Calculated properties

compound	space group	system	measured	method	remark	result
CaSnAs	P4/nmm	-	-	Eliashberg theory (on r2SCAN's linear response, with PBEsol's spin-orbit correction)	-	electronic heat capacity coefficient calculated with r2SCAN, after any correction for spin-orbit interaction 2.40 mJ/(mol K²); T_c (anisotropic Eliashberg, r2SCAN, any SOC correction included) 0.6 K; electron-phonon coupling constant 0.46; T_c (isotropic Migdal–Eliashberg) 0.5 K; clean-limit London penetration depth (r2SCAN, with any spin-orbit correction) 56 nm; intrinsic coherence length ξ_0 (r²SCAN, SOC-corrected where applicable) 1751 nm
YPd₂Sn	Fm-3m	-	electron–phonon coupling constant 0.7 (polycrystal, by McMillan's formula, inverted McMillan formula from Tc and the Debye temperature), superconducting temperature 4.92 K (D0_3 (BiF3 type))	r2SCAN meta-GGA	-	electron-phonon coupling parameter λ_ep 1.91; relative contribution of the three lowest phonon branches to λ 86 %; SC transition temperature (Tc) 6.2 K; anisotropic T_c 6.3 K; Tc (McMillan) 5.5 K; T_c^AD 6.6 K
Zr₃W₂O₁₀	P2₁/c	-	-	HSE06 hybrid DFT	-	volume per atom 12 Å³ per atom
amorphous Si₅₈H₄₂ (ρ = 1.881 g/cm³)	-	-	-	r2SCAN+rVV10	a learned potential made the glass	minimum thermal conductivity at room temperature (Cahill-Pohl model) 1.0 W/m-K; high-temperature limit of the Cahill-Pohl minimum thermal conductivity 1.2 W/m-K; longitudinal speed of sound 6.10 km s⁻¹; transverse acoustic velocity 3.44 km s⁻¹
cryolite-type Na₃GaF₆	-	-	-	r2SCAN meta-GGA	-	minimum Ga–F interatomic distance 1.89 Å; minimum Na–F interatomic distance 2.21 Å
BiRhSe	P2₁3	substitutional nitrogen on the selenium site	-	r2SCAN with HSE06 band edges	-	ZPL position for hole capture by a center of charge -1 0.53 eV; relaxation energy for hole capture in charge state -1 0.44 eV; avg. phonon energy (h⁺ capture at q = -1) 9 meV; lower-bound Huang-Rhys factor for capture of a hole by the defect with charge -1 51.2; classical activation barrier to radiationless hole capture at a centre of charge -1 0.00 eV
C10H8N4I4	P-1	-	-	HSE06 hybrid DFT	-	theoretical bandgap energy 2.0 eV
Ta₂WVC₂	Pm	-	-	DFT (PBEsol)	-	formation energy per atom -0.5 eV per atom
Na₄TaNb₃N₈	R-3m	-	-	r2SCAN meta-GGA	-	energy above the ground-state hull 10 meV atom⁻¹; E_coh per atom 5.38 eV per atom; mass density 5.79 g cm⁻³; formation energy with SOC -1.017 eV per atom; spin-orbit-corrected cohesive energy E_coh 5.34 eV per atom
Pt₂Al₃	P-3m1	calculated at 300 K	-	r2SCAN meta-GGA	metallic, and in good metals electrons carry most of the heat; the lattice part leaves out scattering by electrons, so may be too high	κ_e (Wiedemann–Franz, 300 K) 120 W/m-K; lattice contribution to the thermal conductivity 9.3 W/m-K; lattice thermal conductivity κ_l in the absence of isotopic disorder 9.4 W/m-K; lattice thermal conductivity κ_L for 100 nm grains 5.0 W/m-K; phononic thermal diffusivity 4.0 mm²/s; C_V 2.35 MJ/(m³ K); mode-heat-capacity-weighted average anharmonic linewidth as a percentage of frequency 1.3
Pd₃CuZn₅	C2/m	spin-restricted	-	r2SCAN meta-GGA	-	theoretical bandgap energy 0.0 eV
Y₄Te₇	P-42m	-	-	r2SCAN+rVV10	-	400–700 nm absorption cross section per volume of a sphere in water in the small-particle limit 6.3 μm²/μm³; 700–1350 nm absorption cross section per volume of a sphere in water in the small-particle limit 13 μm²/μm³
(110) Ca₂SnGe₂ surface	P4/mbm	-	-	r2SCAN meta-GGA	-	work function Φ 3.6 eV
HfOS	P2₁3	substitutional aluminum on the hafnium site, in the growth regime where the defect forms most readily	-	r2SCAN with HSE06 band edges	further charges may be stable	defect formation energy at mid-gap 1.80 eV
Ag9Au2Zn	P4/mmm	-	-	r2SCAN meta-GGA	-	L* 95; CIELAB a* 1; yellowness (b*) 8; C* 8
Tl₄Zr₆CCl₁₈	C2/m	-	-	r2SCAN+rVV10	-	energy above the ground-state hull 0.0 meV atom⁻¹; E_coh per atom 4.55 eV per atom; mass density 4.48 g cm⁻³; formation energy with SOC -1.882 eV per atom
SrMg₂Sb₂(10-11)/CaTiSiO₅(100) junction	-	-	-	r2SCAN+rVV10	-	work of separation 0.654 J/m2; shortest distance across the interface 1.96 Å; dipole-induced potential shift at the interface -0.00357 eV
MgO	Fm-3m	-	C44 155.8 GPa (293 K)	B3LYP	-	stiffness matrix element C33 286 GPa; stiffness matrix element C44 156 GPa; stiffness matrix element C66 156 GPa
Sr₃CoInO₆	R-3c	-	-	r2SCAN+U	-	ε_∞ 4.27; lattice contribution to the static dielectric constant 7.84; optical index n 2.07; birefringence 0.173; reflectivity below the band gap 0.121; α_el 18.3 Å³ per formula unit
MgRhAsO6	P-31c	-	-	r2SCAN meta-GGA	-	formation energy per atom -1.5 eV per atom
MnAuCl₄	C2/c	-	-	r2SCAN+U+rVV10	-	formation energy per atom -0.8 eV per atom
SnSi4Ge4C	Cm	+2.25% biaxial strain in the (100) plane	-	DFT-LDA	-	E(ε) − E(0) 11.32 meV atom⁻¹; mean in-plane stress σ_∥ (positive = tensile) 4.108 GPa
Na₂Se₂O₇	P-1	calculated at 300 K	-	r2SCAN meta-GGA	-	median mean free path Λ of thermal energy carriers 6.6 nm; κ-weighted median phonon speed 2.0 km s⁻¹; median lifetime of the phonons responsible for heat conduction 2.8 ps
Ir₇Zn	Fm-3m	-	-	HSE06 hybrid DFT	-	lowest ω_opt(Γ) (< 0 if imaginary) 98.54 cm⁻¹